Computed values

r²SCAN run on vanadium gallium carbide (V4GaC2) [No. 63] finished: energy above hull (E_hull) = 51 meV per atom, atomisation energy per atom = 5.78 eV atom⁻¹, electronic DOS g(EF) = 0.55 per eV per atom, γ_bare = 9.10 mJ/(mol K²), calculated density = 6.31 g cm⁻³
r²SCAN run on RhPd4Pt3 [Pmm2] finished: energy above hull (E_hull) = 20 meV per atom, atomisation energy per atom = 4.87 eV atom⁻¹, electronic DOS g(EF) = 1.29 per eV per atom, γ_bare = 24.40 mJ/(mol K²), calculated density = 15.45 g cm⁻³, formation energy with SOC = -0.016 eV atom⁻¹
r²SCAN run on U5Mo10B24 [Pmmn] finished: energy above hull (E_hull) = 0.0 meV per atom, atomisation energy per atom = 6.54 eV atom⁻¹, electronic DOS g(EF) = 0.38 per eV per atom, γ_bare = 34.7 mJ/(mol K²), calculated density = 9.77 g cm⁻³, formation energy with SOC = -0.596 eV atom⁻¹
r²SCAN run on La-Pd-Pb compound LaPdPb [No. 189] finished: energy above hull (E_hull) = 0.0 meV per atom, atomisation energy per atom = 4.48 eV atom⁻¹, electronic DOS g(EF) = 0.31 per eV per atom, γ_bare = 2.19 mJ/(mol K²), calculated density = 10.01 g cm⁻³, formation energy with SOC = -0.864 eV atom⁻¹
r²SCAN run on Rh-Ir-Pd compound Rh5IrPd2 [No. 139] finished: energy above hull (E_hull) = 44 meV per atom, atomisation energy per atom = 5.28 eV atom⁻¹, electronic DOS g(EF) = 1.28 per eV per atom, γ_bare = 24.16 mJ/(mol K²), calculated density = 13.55 g cm⁻³, formation energy with SOC = 0.027 eV atom⁻¹
r²SCAN run on NdNi2As2 [P4/nmm] finished: energy above hull (E_hull) = 0.0 meV per atom, electronic DOS g(EF) = 0.34 per eV per atom, γ_bare = 4.00 mJ/(mol K²), calculated density = 8.27 g cm⁻³
r²SCAN run on ZrAg2Zn9 [R-3m] finished: energy above hull (E_hull) = 63 meV per atom, atomisation energy per atom = 2.15 eV atom⁻¹, electronic DOS g(EF) = 0.35 per eV per atom, γ_bare = 10.0 mJ/(mol K²), calculated density = 8.14 g cm⁻³
r²SCAN run on Y4CuZn2Al [R-3m] finished: energy above hull (E_hull) = 25 meV per atom, atomisation energy per atom = 3.72 eV atom⁻¹, electronic DOS g(EF) = 0.71 per eV per atom, γ_bare = 13.44 mJ/(mol K²), calculated density = 5.34 g cm⁻³
r²SCAN run on Cr3Sn2Se8 [C2/m] finished: energy above hull (E_hull) = 37 meV per atom, atomisation energy per atom = 3.49 eV atom⁻¹, electronic DOS g(EF) = 0.08 per eV per atom, γ_bare = 2.5 mJ/(mol K²), calculated density = 5.53 g cm⁻³, formation energy with SOC = -0.624 eV atom⁻¹
r²SCAN run on Ca-Ir-Al compound CaIrAl2 [No. 62] finished: energy above hull (E_hull) = 0.0 meV per atom, atomisation energy per atom = 4.89 eV atom⁻¹, electronic DOS g(EF) = 0.21 per eV per atom, γ_bare = 1.92 mJ/(mol K²), calculated density = 6.26 g cm⁻³, formation energy with SOC = -0.782 eV atom⁻¹
r2SCAN+rVV10 run on PtTe2 [P63mc] finished: energy above hull (E_hull) = 13 meV per atom, atomisation energy per atom = 4.12 eV atom⁻¹, electronic DOS g(EF) = 0.31 per eV per atom, γ_bare = 2.19 mJ/(mol K²), calculated density = 9.45 g cm⁻³, formation energy with SOC = -0.389 eV atom⁻¹; vs experiment: PtTe2 (P-3m1): formation enthalpy -81 kJ/mol, or -0.28 eV/atom (powder, 298.15 K, calorimetry); PtTe2 (moncheite, P-3m1): density 10.16 g/cm³
r2SCAN+rVV10 run on PaHI2 [No. 194] finished: energy above hull (E_hull) = 0.0 meV per atom, atomisation energy per atom = 3.99 eV atom⁻¹, electronic DOS g(EF) = 0.06 per eV per atom, γ_bare = 0.56 mJ/(mol K²), calculated density = 7.39 g cm⁻³, formation energy with SOC = -0.938 eV atom⁻¹
r2SCAN+rVV10 run on FeNbMo2Se8 [Pmm2] finished: energy above hull (E_hull) = 46 meV per atom, atomisation energy per atom = 4.44 eV atom⁻¹, electronic DOS g(EF) = 0.14 per eV per atom, γ_bare = 4.0 mJ/(mol K²), calculated density = 6.49 g cm⁻³
r²SCAN run on Ca-Y-Pt compound CaY3Pt2 [No. 26] finished: energy above hull (E_hull) = 19 meV per atom, atomisation energy per atom = 5.24 eV atom⁻¹, electronic DOS g(EF) = 0.97 per eV per atom, γ_bare = 13.80 mJ/(mol K²), calculated density = 7.59 g cm⁻³, formation energy with SOC = -0.933 eV atom⁻¹
r²SCAN run on Ta-Fe-Ni-Ir compound TaFeNiIr [No. 47] finished: energy above hull (E_hull) = 40 meV per atom, atomisation energy per atom = 6.47 eV atom⁻¹, electronic DOS g(EF) = 0.37 per eV per atom, γ_bare = 3.52 mJ/(mol K²), calculated density = 15.19 g cm⁻³, formation energy with SOC = -0.378 eV atom⁻¹
r²SCAN run on LiNbO3-type LiReO3 finished: energy above hull (E_hull) = 65 meV per atom, atomisation energy per atom = 5.39 eV atom⁻¹, electronic DOS g(EF) = 0.42 per eV per atom, γ_bare = 4.95 mJ/(mol K²), calculated density = 8.00 g cm⁻³, formation energy with SOC = -1.862 eV atom⁻¹